Simulation summary

[DFT (PBEsol)] orthorhombic Sr2MgSb2 (space group #36): lowest Γ-point phonon frequency excluding acoustic modes (imaginary reported as negative) = 58.72 1/cm
[DFT (r2SCAN)] orthorhombic K3AlP2 (space group #72): lowest Γ-point phonon frequency excluding acoustic modes (imaginary reported as negative) = 67.30 1/cm
[DFT (PBEsol)] LiNbO3-type ZnGeO3 (space group R3c): lowest Γ-point phonon frequency excluding acoustic modes (imaginary reported as negative) = 122.5 1/cm, κl,avg (300 K) = 9.829 W/m-K, in-plane (⊥ c) lattice thermal conductivity at 300 K = 9.706 W/m-K, κph ∥ c at 300 K = 10.07 W/m-K, isotropic average of the lattice thermal conductivity tensor at 300 K in the absence of isotopic disorder = 10.01 W/m-K
[DFT (r2SCAN)] tetragonal BaAl2GaSi (space group #107): lowest Γ-point phonon frequency excluding acoustic modes (imaginary reported as negative) = 105.1 1/cm
[PET-OMAD-S (machine-learned potential)] orthorhombic W2NbIr (space group #40): lowest Γ-point phonon frequency excluding acoustic modes (imaginary reported as negative) = 83.82 1/cm
[DFT (PBEsol)] tetragonal Ga4Pb (space group #87): lowest Γ-point phonon frequency excluding acoustic modes (imaginary reported as negative) = 28.63 1/cm
[r2SCAN+D3(BJ)] 2H-tungsten disulphide (space group #194), uniaxial [1-100] strain of -3%: lowest Γ-point phonon frequency excluding acoustic modes (imaginary reported as negative) = 25.54 1/cm, κl,avg (300 K) = 134.2 W/m-K, in-plane (⊥ c) lattice thermal conductivity at 300 K = 199.7 W/m-K, κph ∥ c at 300 K = 3.206 W/m-K, isotropic average of the lattice thermal conductivity tensor at 300 K in the absence of isotopic disorder = 180.1 W/m-K; vs measured: unstrained WS2 (P63/mmc): thermal conductivity 53 W/(m K) (bilayer), thermal conductivity 124 W/(m K) (in the basal plane, 295 K), thermal conductivity 1.7 W/(m K) (along c, 295 K)
[EAM (force field)] tetragonal Ni5Au (space group #123): lowest Γ-point phonon frequency excluding acoustic modes (imaginary reported as negative) = 68.12 1/cm
[DFT (PBEsol)] tetragonal AgCuPS4 (space group #82): lowest Γ-point phonon frequency excluding acoustic modes (imaginary reported as negative) = 53.45 1/cm
[DFT (PBEsol)] TaW3 (space group P4/nmm): lowest Γ-point phonon frequency excluding acoustic modes (imaginary reported as negative) = 66.90 1/cm, phonon-limited basal-plane resistivity at 300 K = 3.516 μΩ cm, phonon-limited electrical resistivity ρc at 300 K = 4.613 μΩ cm, e-ph coupling constant = 0.138, 300 K electron mean free path = 32.08 nm
[DFT (r2SCAN)] orthorhombic CdLa2 (space group #63): lowest Γ-point phonon frequency excluding acoustic modes (imaginary reported as negative) = 11.27 1/cm
[PET-OMat-S (machine-learned potential)] triclinic SrCuAgGeS3Se (space group #1): lowest Γ-point phonon frequency excluding acoustic modes (imaginary reported as negative) = 44.76 1/cm
[DFT (PBEsol)] tetragonal NbW3 (space group #123): lowest Γ-point phonon frequency excluding acoustic modes (imaginary reported as negative) = 150.4 1/cm
[hybrid DFT (HSE06)] TiS (space group P63/mmc), -3.6% uniaxial strain along [1-100], other dimensions held: lowest Γ-point phonon frequency excluding acoustic modes (imaginary reported as negative) = 265.5 1/cm
[SevenNet-0 (machine-learned potential)] tetragonal Hf5Ni3 (space group #123): lowest Γ-point phonon frequency excluding acoustic modes (imaginary reported as negative) = 30.06 1/cm
[DFT (r2SCAN)] LuCr2Si2 (space group I4/mmm): lowest Γ-point phonon frequency excluding acoustic modes (imaginary reported as negative) = 140.3 1/cm
[DFT (PBEsol)] trigonal LiRhS2 (space group #164), under +1.5% shear between [0001] and [1-100]: lowest Γ-point phonon frequency excluding acoustic modes (imaginary reported as negative) = 175.4 1/cm
[DFT (r2SCAN)] alpha-rhombohedral elemental boron, (0001) in-plane biaxial strain of +1.2%: lowest Γ-point phonon frequency excluding acoustic modes (imaginary reported as negative) = 484.0 1/cm, average high-frequency dielectric constant = 8.989, long-wavelength refractive index n∞ averaged over polarisation directions = 2.998, optical anisotropy Δn (ne − no) = -0.433; vs measured: unstrained B (beta-rhombohedral, R-3m): electronic permittivity 8.4 (polycrystal, short-wavelength side of the 21 um absorption band); unstrained B (phase not stated): refractive index 3.2 (at 1000 nm)
[DFT (PBEsol)] monoclinic Rb2SnZn2Te4 (space group #12): lowest Γ-point phonon frequency excluding acoustic modes (imaginary reported as negative) = 40.03 1/cm
[MACE-MPA-0+D3(BJ) (machine-learned potential)] zinc-blende beryllium telluride, under +2.25% shear between [110] and [001]: lowest Γ-point phonon frequency excluding acoustic modes (imaginary reported as negative) = 479.5 1/cm
[r2SCAN+D3(BJ)] trigonal SrPtTeO6 (space group #149), (0001) plane strained biaxially by -4.5%, remaining dimensions unchanged: lowest Γ-point phonon frequency excluding acoustic modes (imaginary reported as negative) = 151.4 1/cm, average high-frequency dielectric constant = 3.965, long-wavelength refractive index n∞ averaged over polarisation directions = 1.991, optical anisotropy Δn (ne − no) = -0.297
[SevenNet-l3i5+D3(BJ) (machine-learned potential)] In2Ga4PAs5 (space group Pmm2), -3.6% uniaxial strain along [001]: lowest Γ-point phonon frequency excluding acoustic modes (imaginary reported as negative) = 48.96 1/cm
[DFT (PBEsol)] rhombohedral ordered InAs0.75Sb0.25 (space group #160), (0001) in-plane biaxial strain of -0.5%: lowest Γ-point phonon frequency excluding acoustic modes (imaginary reported as negative) = 29.06 1/cm
[r2SCAN+D3(BJ)] monoclinic Br2ICl (space group #12), (001) in-plane biaxial strain of +1.5% (remark: doubtful: it relaxed to a cell whose proportions differ from the given one's by over 8%): lowest Γ-point phonon frequency excluding acoustic modes (imaginary reported as negative) = 29.69 1/cm